DFT results

When trigonal Ga$_{3}$N$_{2}$As [P3m1] is calculated with LDA, the theoretical band gap E$_{g}$ is 0.0 eV.
When wurtzite BP [P63mc] is calculated with PBE0@PBE, the theoretical band gap E$_{g}$ is 2.3 eV. Experimentally, BP (phase not stated) has a band gap of 2.1 eV (indirect, approximate).
We ran HSE06 on rhombohedral NaYS$_{2}$ [R$\bar{3}$m] and found that its theoretical band gap E$_{g}$ is 3.3 eV. Measurements on NaYS2 (R-3m) find a band gap of 4.01 eV (doped, band edge in photoluminescence excitation).
When wurtzite AlN [P63mc] (+2% biaxial strain in the (0001) plane) is calculated with HSE06, the theoretical band gap E$_{g}$ is 5.1 eV. Experiment gives unstrained AlN (P63mc) a band gap of 6.02 eV.